Simulation summary

Crystal; Space group; System; Theory; Remark; Result; expt.
rhombohedral Cd4STe4Zn; R3m; -; DFT-HSE06; -; volume 32 Å³/atom; -
TiMoCu; P4/nmm; -; EAM (force field); -; "shear modulus (Hill average) 66.98 GPa; Young's modulus (Hill average) 173.4 GPa; elastic constant C11 213.3 GPa; elastic constant C12 112.6 GPa; elastic constant C13 107.9 GPa; elastic constant C33 185.3 GPa"; -
tetragonal Co2LaSbSn; P4/nmm; -; DFT-r2SCAN; -; "states at the Fermi level per eV per atom of its element (La 5d) 0.58; states at the Fermi level per eV per atom of its element (La 4f) 0.099; states at the Fermi level per eV per atom of its element (Co 3d) 1.09; states at the Fermi level per eV per atom of its element (Sn 5s) 0.029; states at the Fermi level per eV per atom of its element (Sn 5p) 0.34; states at the Fermi level per eV per atom of its element (Sb 5s) 0.028"; -
cubic NdTl3; Pm-3m; -; DFT-r2SCAN; -; "shear modulus 20.6 GPa; Young's modulus 54.6 GPa; Poisson ratio 0.33; density 11.4 g/cm³; hydrostatic bulk modulus 53.2 GPa; universal anisotropy index 0.11"; -
monoclinic C7H12O10SZn; Cc; -; r²SCAN+rVV10; -; "electron density of states mass 9.8 m_e; effective density of conduction states at 300 K 7.7e+20 per cm³; distance to the next conduction band 0.12 eV; hole mass 34 m_e; hole density of states mass 15 m_e; effective density of valence states at 300 K 1.4e+21 per cm³"; -
monoclinic AuLa2PdRh; P21/m; -; DFT-r2SCAN; -; "states at the Fermi level per eV per atom of its element (La 5d) 0.89; states at the Fermi level per eV per atom of its element (La 4f) 0.085; states at the Fermi level per eV per atom of its element (Rh 4d) 0.34; states at the Fermi level per eV per atom of its element (Pd 4d) 0.19; states at the Fermi level per eV per atom of its element (Au 5d) 0.061"; -
BaSr2SnS4; Imma; -; r²SCAN and r²SCAN+rVV10; has imaginary modes; "electronic permittivity 5.72; refractive index 2.39; birefringence 0.082; reflectance below the gap 0.168; electronic polarisability 32.7 Å³ per formula unit; highest polar longitudinal frequency 279 cm-1"; -
tetragonal CeRhSi3; I4mm; -; DFT-r2SCAN; -; volume 17 Å³/atom; -
hexagonal AuIn3Mg3Ni2; P-62m; -; DFT-r2SCAN; -; resistivity times mean free path along worst axis 18.1 ×10⁻¹⁶ Ω m²; -
film of cubic CuBr(110) on tetragonal AlGaAs2(100) [zincblende (110)]; -; -; r²SCAN+rVV10; -; "work of separation 1.07 J/m²; shortest distance across 2.29 Å; interface dipole -0.26 eV"; -
monoclinic C20H14S2; P21/c; at 2 GPa; HSE06+D3; -; calculated band gap 1.6 eV; -
MoO3; P63; -; DFT-HSE06; -; "calculated least direct gap 3.88 eV; calculated band gap with spin-orbit coupling 3.56 eV"; "MoO3 (Pnma): band gap = 2.8 eV (powder, diffuse reflectance); MoO3 (orthorhombic alpha-MoO3, Pnma): smallest direct gap = 3.2 eV (nanostructure, diffuse reflectance spectroscopy)"
Cd4Hg3S6Se; R3m; at 4 GPa; DFT-r2SCAN; -; volume 25 Å³/atom; -
tetragonal Ag2BeGeO4; I-4; -; DFT-r2SCAN; -; "hole mass (in the ab plane) 2.4 m_e; hole mass (along c) 35 m_e"; -
rhombohedral B4LaO12Y3; R32; -; r²SCAN shifted to the HSE06 gap; -; "onset of direct absorption at 1 per μm 6.70 eV; calculated onset above band gap 0.24 eV; onset of direct absorption at 10 per μm 6.98 eV; direct absorption at 589 nm 0.00 per μm; efficiency of an ideal solar cell 0.5 μm thick by direct absorption 0.0 %"; -
HfSiGe2O8; Pmmm; -; r²SCAN+rVV10; -; mean electron mass 0.39 m_e; -